Calculated properties

Ba2HfMnSe5 (space group Cmc21, #36); r²SCAN+rVV10; mean on site force constant (Ba) 74 N/m; mean on site force constant (Mn) 109 N/m; mean on site force constant (Hf) 126 N/m; mean on site force constant (Se) 97 N/m
Ga2O7Si2 (space group P21/c, #14), gallium self-interstitial; r²SCAN with HSE06 band edges (remark: further charges may be stable); zero phonon line (hole capture at charge +1) 3.28 eV; relaxation energy (hole capture at charge +1) 1.84 eV; mean phonon energy (hole capture at charge +1) 52 meV; classical barrier to nonradiative capture (hole capture at charge +1) 0.28 eV; emission peak if radiative (hole capture at charge +1) 1.44 eV; emission width at 300 K (hole capture at charge +1) 0.84 eV
scandium monoselenide (100)/Hf5Te4 (110) interface; r²SCAN+rVV10; work of separation 0.84 J/m²; shortest distance across 2.76 Å; contact potential -0.09 eV
Bi2Pd5 (space group C2/m, #12); DFT (r2SCAN); mean Bader charge (Pd) -0.23 e; mean Bader charge (Bi) 0.58 e
InRhZn2 (space group I-4m2, #119); DFT (r2SCAN); plasma frequency 5.28 eV; rms Fermi velocity 7.60 ×10⁵ m/s; resistivity times mean free path 13.7 ×10⁻¹⁶ Ω m²; lowest plasma frequency 4.42 eV; highest plasma frequency 5.66 eV; resistivity times mean free path along best axis 12.0 ×10⁻¹⁶ Ω m²
C2N3Ti3Zr2 (space group C2/m, #12), hafnium substituting for zirconium, x_Hf = 25%; SCAN; density of states within about 0.4 eV of the Fermi level 0.311 states/eV per atom
(131)-oriented C2TaZr2 surface (space group C2/c, #15), Ta-terminated, with Zr4C4 beneath; DFT (r2SCAN); outer atoms move out from slab middle (Ta) -0.27 Å
hcp Sc (space group P63/mmc); DFT (r2SCAN); thermal expansion at 300 K (a) 10.8 ppm/K; thermal expansion at 300 K (b) 10.8 ppm/K; thermal expansion at 300 K (c) 8.0 ppm/K; vs measured: linear thermal expansion coefficient 7.6 10⁻⁶/K (in the basal plane, 295 K, CRC Handbook rare-earth table), linear thermal expansion coefficient 15.68 10⁻⁶/K (α, hcp, along c, 298 K)
wolframite NiO4W, under biaxial strain of +0.75% in the (010) plane; SCAN+rVV10 (remark: not the ground state); largest spin moment on one atom 1.693 μB; vs measured: NiO4W (P2/c): ordered moment 2.25 μB (for Ni, by neutron diffraction, on a single crystal)
Fe3CrC2O4F12 (space group Cm); r²SCAN+rVV10; density 3.21 g/cm³; energy above competing phases 42 meV/atom; cohesive energy 4.89 eV/atom
SmNiGe2 (space group Cmcm); DFT (r2SCAN); plasma frequency 4.40 eV; rms Fermi velocity 5.70 ×10⁵ m/s; resistivity times mean free path 15.8 ×10⁻¹⁶ Ω m²; lowest plasma frequency 3.38 eV; highest plasma frequency 4.85 eV; resistivity times mean free path along best axis 13.1 ×10⁻¹⁶ Ω m²
SrLaZn2 (space group P4/mmm); DFT (r2SCAN); Curie Weiss temperature 81 K
monoclinic HfO2 (space group P21/c), Ba on Hf's site next to Ta on Hf's site; hybrid DFT (HSE06) (remark: the host may rearrange around Ba_Hf–Ta_Hf(+2); a lower state of Ba_Hf–Ta_Hf(+2) may be missing; the host may rearrange around Ba_Hf–Ta_Hf(+1)); transition level above valence band (+2/+1) 0.53 eV; transition level below conduction band (+2/+1) 5.16 eV
OPb (space group I4/mmm, #139); DFT (r2SCAN); calculated band gap 2.17 eV; vs measured: OPb (litharge (α, tetragonal), P4/nmm): band gap 1.9 eV
F9FeGa2 (space group P-3m1, #164); hybrid DFT (HSE06); calculated least direct gap 5.36 eV
β-B4Dy2O9; DFT (r2SCAN) (remark: without LO-TO splitting); top optical phonon 1387 cm-1